Computed values

Q: What does r2SCAN meta-GGA give for UON (Pnma)?
A: The magnetic moment per atom is 0.0 Bohr magnetons per atom.

Q: What does r2SCAN+rVV10 give for a (130) slab of CsNdMnS3 (Cmcm)?
A: The surface energy γ is 0.5 J m-2.

Q: What does r2SCAN meta-GGA give for ErFeC2 (Amm2) (remark: metallic, and in good metals electrons carry most of the heat)?
A: The bulk/shear modulus ratio is 1.68, the longitudinal elastic wave velocity (vl) is 5.83 km/s, the shear-wave speed cs is 3.36 km/s, the average acoustic velocity is 3.73 km/s, the TD is 486 K and the minimum lattice contribution to the thermal conductivity is 1.3 W/m·K.

Q: What does r2SCAN meta-GGA give for Ca3Mg7Zn4 (C2/m)?
A: The ρ × λ (worst axis) is 19.3 ×10⁻¹⁶ Ω m².

Q: What does rev-vdW-DF2 give for AgCu2SbTe4 (I-42m) (same cell size and shape as AgCu2AsTe4)?
A: The DOS within ~0.2 eV of EF is 0.313 states/eV per atom.

Task: estimate the r2SCAN+U result for 4H-BaMnO3.
Answer: barium phonon band centre 112 1/cm, manganese phonon band centre 325 1/cm and oxygen phonon band centre 413 1/cm

Task: estimate the HSE06+SOC result for electron transport in Ba3Lu2O6 (I4/mmm).
Answer: thermopower at 900 K for a doping level of 1e+18 cm⁻³ -639 μV/K, thermopower at 900 K for a doping level of 1e+19 cm⁻³ -440 μV/K, thermopower at 900 K for a doping level of 1e+20 cm⁻³ -242 μV/K and thermopower at 900 K for a doping level of 1e+21 cm⁻³ -66 μV/K

Q: What does HSE06 hybrid DFT give for O on P's site in Sr3In2P4 (Pnnm) (site 4g at 0.24 0.57 0)?
A: The trap level Et − Ev (+/0) is 0.99 eV, the trap depth Ec − Et (+/0) is 0.34 eV, the trap level Et − Ev (0/-) is 1.04 eV and the trap depth Ec − Et (0/-) is 0.29 eV.

Q: What does r2SCAN meta-GGA give for Yb5Pt3 (P63/mcm)?
A: The reflectance dip wavelength is 660 nm and the dip reflectivity R_dip is 56 %.

Q: What does r2SCAN meta-GGA give for Hf2CoRh (P4/mmm)?
A: The reflectance (λ = 450 nm) is 40 %, the reflectance (λ = 550 nm) is 44 %, the reflectance (λ = 633 nm) is 43 % and the reflectance (λ = 650 nm) is 43 %.

Q: What does HSE06 hybrid DFT give for a (101) slab of AgCd2InS4 (I-42m) (terminated by a half layer of Ag, with S beneath, from the bulk band edges)?
A: The surface electron affinity χ is 4.7 eV.

Task: estimate the r2SCAN meta-GGA result for Ca4GeSi (R-3m).
Answer: elastic stiffness constant C11 72.9 GPa, elastic stiffness constant C12 18.9 GPa, elastic stiffness constant C13 23.9 GPa, elastic stiffness constant C33 67.7 GPa, elastic stiffness constant C44 32.0 GPa and elastic stiffness constant C14 7.1 GPa

Q: What does r2SCAN+rVV10 give for Tl2PdAs4Se6S2 (P-1)?
A: The ρ is 5.70 g/cc and the cohesive energy is 3.16 eV per atom.

Q: What does r2SCAN+rVV10 give for C20H28N6O6 (P-1)?
A: The modulus of rigidity is 7.1 GPa, the Young's modulus (Y) is 18.4 GPa, the transverse contraction ratio is 0.29, the ρ is 1.47 g/cc, the bulk modulus B is 13.0 GPa and the universal elastic anisotropy index is 4.1.

Q: What does r2SCAN+rVV10 and r2SCAN give for AsOF (Cc)?
A: The elastic stiffness constant C11 is 46.3 GPa, the elastic stiffness constant C12 is 1.3 GPa, the elastic stiffness constant C13 is 1.8 GPa, the elastic stiffness constant C22 is 23.4 GPa, the elastic stiffness constant C23 is 12.1 GPa and the elastic stiffness constant C33 is 60.5 GPa.

Task: estimate the r2SCAN meta-GGA result for Ba2NaO3 (Immm).
Answer: lowest ω_opt(Γ) (< 0 if imaginary) 56.18 1/cm

Q: What does r2SCAN meta-GGA give for Ba2PtH6 (Cmce) (evaluated at temperature T = 300 K)?
A: The intragrain lattice thermal conductivity along b for a grain size of 100 nm is 2.1 W/m·K and the c-axis lattice thermal conductivity of a single 100 nm grain is 2.2 W/m·K.

Q: What does r2SCAN meta-GGA give for Ba6IrPd2 (Pnnm)?
A: The modulus of rigidity is 8 GPa and the Young's modulus (Y) is 21 GPa.

Experimentally, AlF3 (R-3c) has a bulk modulus of 53.06 GPa (powder, 295 K, diamond-anvil X-ray diffraction).
Q: What does r2SCAN meta-GGA give for beta-AlF3?
A: The K0 is 50 GPa.

Experimentally, K2CuF4 (I4/mmm) has a density of 3.29 g/cm³.
Task: estimate the r2SCAN+U result for K2CuF4 (Cmce).
Answer: E above hull 0.0 meV per atom and ρ 3.34 g/cc

Task: estimate the r2SCAN+rVV10 result for Ba4Fe2S4I5 (I4/m).
Answer: magnetic moment per atom 0.0 Bohr magnetons per atom

Task: estimate the r2SCAN+SOC result for Pt2FeAl (I4/mmm).
Answer: orbital magnetic moment of platinum with spins along the a axis 0.029 μB

Task: estimate the r2SCAN+rVV10 result for C22H24CuN6O10 (P-1).
Answer: magnetisation μ0M 0.020 T

Q: What does r2SCAN+rVV10 give for Cs2TlCd2Cl7 (I4/mmm)?
A: The average electron effective mass is 0.49 mₑ.

Task: estimate the r2SCAN meta-GGA result for Na2PdP (Cmcm).
Answer: magnetic moment per atom 0.1 Bohr magnetons per atom

Q: What does r2SCAN+SOC give for Ba3Bi2 (P-3m1)?
A: The spin-orbit-induced spin splitting in the valence band is 0.00 meV, the valence-band spin-splitting coefficient α is 0.00 eV Å, the magnitude of the conduction-band spin splitting is 0.00 meV and the spin-splitting coefficient αCB is 0.00 eV Å.

Task: estimate the r2SCAN meta-GGA result for CsLiSeO3·2H2O (Cm).
Answer: average Bader charge of Cs 0.89 e, average Bader charge of Li 0.90 e, average Bader charge of H 0.63 e, average Bader charge of Se 2.00 e and average Bader charge of O -1.26 e

Q: What does r2SCAN meta-GGA give for Zr2TiPd4Sb4 (I-42m)?
A: The ΔHf is -0.8 eV per atom.

Q: What does r2SCAN meta-GGA give for NbAuZn2 (P4/mmm)?
A: The principal EFG component Vzz at the Nb site is 7.20 ×10²¹ V/m², the quadrupole asymmetry parameter for niobium is 0.00, the size of the Nb NMR quadrupolar coupling CQ is 55.7 MHz, the highest ν_NQR(Nb) is 9.29 MHz, the principal EFG component Vzz at the Zn site is -2.07 ×10²¹ V/m² and the quadrupole asymmetry parameter for zinc is 0.00.

Q: What does r2SCAN meta-GGA give for the O 1s core level of monoclinic wolframite-type CuWO4 (P2/c) (reference: IrO2, in space group 136)?
A: The core-level binding energy referenced to the VBM is 528.95 eV, the core-level shift is -1.05 eV, the initial-state BE shift is -2.08 eV and the BE shift due to core-hole screening is 1.03 eV.

Task: estimate the r2SCAN meta-GGA result for Sc4GeTe3 (Cmmm).
Answer: temperature derivative of thermal pressure in the a direction at room temperature 2.5 MPa/K, ∂Pb/∂T at constant strain at room temperature 2.5 MPa/K and temperature derivative of thermal pressure in the c direction at room temperature 2.6 MPa/K

Q: What does r2SCAN meta-GGA give for Ca2AuGa12 (P4/mmm)?
A: The mean Ca Bader volume is 14.7 Å3, the mean Au Bader volume is 23.9 Å3 and the mean Ga Bader volume is 20.1 Å3.